At the HSE level, thorium(IV) nitride in I-43d, #220 shows a calculated band gap of 2.73 eV. As measured, Th3N4 (R-3m) has a band gap of 1.7 eV. At the r²SCAN level, B2Rh5Ti3 in P4/mbm, #127 (remark: the magnetic order is undecided) shows a net magnetic moment of 0.00 μB per atom. According to r2SCAN+rVV10 with HSE06 band edges, Pnma SrZnO2(001) on I41/a BaMoO4(101) has a valence offset (film less substrate) of 2.16 eV and a conduction offset (film less substrate) of 0.49 eV. According to HSE, PbSe2Sn in P4/mmm, #123 has a formation energy of -0.50 eV per atom. At the SOGGA level, B incorporated on the Si sublattice (BSi) in HP-clinoenstatite magnesium metasilicate (substituted fraction x = 1/8) shows a net spin moment of the cell of 1 μB and a largest spin moment on one atom of 0.574 μB. According to r²SCAN, Nb14PtRu in Cmmm, #65 has a permittivity at 633 nm (ε1) of -12 and a permittivity at 633 nm (ε2) of 28. At the r2SCAN+U level, F6MoRbSn in Imma, #74 shows an energy above hull of 74 meV/atom, a density of 4.22 g/cm³ and a formation energy with spin-orbit coupling of -2.675 eV/atom. At the r2SCAN shifted to the HSE06 gap with spin–orbit coupling level, Ba4BiBr2P in P2/m, #10 shows a refractive index at long wavelengths of 2.52, an electronic permittivity of 6.37, a refractive index at 589 nm of 2.71, a birefringence at long wavelengths of 0.079, a birefringence at 589 nm of 0.204 and an onset of direct absorption at 1 per μm of 1.09 eV. At the r2SCAN+U level, Cr2InO6V in R3, #146 (absolute temperature 300 K) shows a lattice thermal conductivity (a) of 12 W/(m K), a lattice thermal conductivity (b) of 12 W/(m K) and a lattice thermal conductivity (c) of 12 W/(m K). At the r2SCAN+U+rVV10 level, I2MoO in C2/m, #12 shows a mean Bader basin volume (Mo) of 14.0 Å³, a mean Bader basin volume (O) of 14.5 Å³ and a mean Bader basin volume (I) of 39.8 Å³. According to GGA-PBEsol, AsCaCu4Sb in Cmmm, #65 (at 6 gigapascals) has a density of states within about 0.4 eV of the Fermi level of 0.236 states/eV per atom. At the r²SCAN level, AlGaO2S2Zn in C2, #5 (under biaxial strain of -2% in the (001) plane) shows an energy relative to the unstrained cell of 7.467 meV/atom and a mean in-plane stress, positive in tension of -3.728 GPa. According to r2SCAN with HSE06 band edges, interstitial Rb in Rb2WO4 in C2/m (in the growth that favours it most) (remark: further charges may be stable) has a formation energy with Fermi level at valence band top (charge +1) of -2.90 eV, a formation energy with Fermi level at valence band top (charge 0) of 1.83 eV and a formation energy with Fermi level at valence band top (charge -1) of 8.83 eV. At the r²SCAN level, N3NbP in Amm2, #38 shows a nearest neighbours (P–N) of 1.60 Å and a nearest neighbours (Nb–N) of 2.06 Å. According to r2SCAN+U, La2CoTiO6 in P21/c (at 600 K) has a lattice thermal conductivity of 2.2 W/(m K), an isotopically pure lattice thermal conductivity of 2.2 W/(m K), a lattice thermal conductivity in 100 nm grains of 1.8 W/(m K), a lattice thermal diffusivity of 0.69 mm²/s, an isochoric heat capacity of 3.16 MJ/(m³ K) and a heat capacity weighted anharmonic linewidth percent of frequency of 6.8. According to r²SCAN, BiK3O3 in I-43m, #217 has an elastic constant (C11) of 54.9 GPa, an elastic constant (C12) of 16.5 GPa and an elastic constant (C44) of 14.0 GPa. At the r²SCAN level, RuSi3Sr in I4mm, #107 shows a resistivity from phonons at 300 K (in the basal plane) of 28.28 μΩ cm, a resistivity from phonons at 300 K (along c) of 40.00 μΩ cm, an electron-phonon coupling constant λ of 0.519 and an electrons' mean free path at 300 K of 5.384 nm. At the r2SCAN+rVV10 level, amorphous Zr54Ta24Ti22 oxide (remark: a learned potential made the glass) shows an electronic dielectric constant of 4.74 and a static dielectric constant of 23.9. According to r²SCAN, the vacancy–vacancy complex (VO–VIn) in IGZO in P2/m, #10 (ordered alloy) (remark: the host may rearrange around v_In–v_O(+2); a lower state of v_In–v_O(+2) may be missing) has a metastable transition level above valence band (+2/+1) of -0.28 eV. According to AM05, L12 Rh3Zr has a density of states within about 0.2 eV of the Fermi level of 0.930 states/eV per atom and a mean Fermi velocity of 4.217 10⁵ m/s. At the r²SCAN level, IrPS in P213, #198 shows a density of 9.312 g/cm³, a mean distance to the nearest neighbour of 2.232 Å, a lattice constant a of 5.668 Å and a mean distance from the P site to its 4 nearest neighbours of 2.302 Å. Experiment gives IrPS (pyrite type) a density of 9.4 g/cm³ (298 K, X-ray density). At the DD-RSH-CAM level, a missing O atom (VO) in Ba5O9Pt2 in P321, #150 (Wyckoff site 6g, x = 0.18, y = 0.49, z = 0.47) (remark: further charges may be stable) shows a transition level above valence band (+1/0) of 1.49 eV and a transition level below conduction band (+1/0) of 3.55 eV. According to r²SCAN, IrMgNaTa in P4/nmm, #129 has a volume of 21.0 Å³ per atom. According to PBEsol+D3, Cu3AsTe4 in Pmn21 (+1.5% biaxial strain in the (001) plane) has a density of states within about 0.4 eV of the Fermi level of 0.513 states/eV per atom. At the HSE06 with spin–orbit coupling level, hole carriers in sodium octafluorotantalate in C2/c, #15 (remark: The holes are so heavy that they may hop rather than move in bands, which the calculation assumes) shows a Seebeck coefficient at 600 K (doping 1e+18 per cm³) of 829 μV/K, a Seebeck coefficient at 600 K (doping 1e+19 per cm³) of 631 μV/K, a Seebeck coefficient at 600 K (doping 1e+20 per cm³) of 432 μV/K and a Seebeck coefficient at 600 K (doping 1e+21 per cm³) of 232 μV/K. According to HSE, the Mg–B complex (MgGa–BGa) in hexagonal gallium nitride has a binding energy (positive if they attract) (B_Ga(0) + Mg_Ga(0) → B_Ga–Mg_Ga(0)) of 0.57 eV and a binding energy (positive if they attract) (B_Ga(0) + Mg_Ga(-1) → B_Ga–Mg_Ga(-1)) of 0.11 eV. According to r²SCAN, Ca5Ir in Pnma has a states at the Fermi level of 0.62 per eV per atom. According to r2SCAN+rVV10, Cl3IPu2 in C2/m, #12 has a net magnetic moment of 2.00 μB per atom. According to r2SCAN+rVV10, Br2Pb2S in Cmcm, #63 has a quadrupole coupling size (Br) of 55.2 MHz and a highest NQR line (Br) of 29.7 MHz. According to DFT-LDA, AuB4Ba2Pt2Rh in C222, #21 has a volume of 17.0 Å³ per atom. At the HSE06 with spin–orbit coupling level, CuSScSe2Sr in Cmcm, #63 shows a undoped carriers of each sign (900 K) of 3.3e+15 per cm³. At the r2SCAN with spin–orbit coupling level, hole carriers in potassium calcium carbonate fluoride in P-6m2, #187 shows a Seebeck coefficient at 300 K (doping 1e+18 per cm³) of 646 μV/K, a Seebeck coefficient at 300 K (doping 1e+19 per cm³) of 447 μV/K, a Seebeck coefficient at 300 K (doping 1e+20 per cm³) of 249 μV/K and a Seebeck coefficient at 300 K (doping 1e+21 per cm³) of 67 μV/K.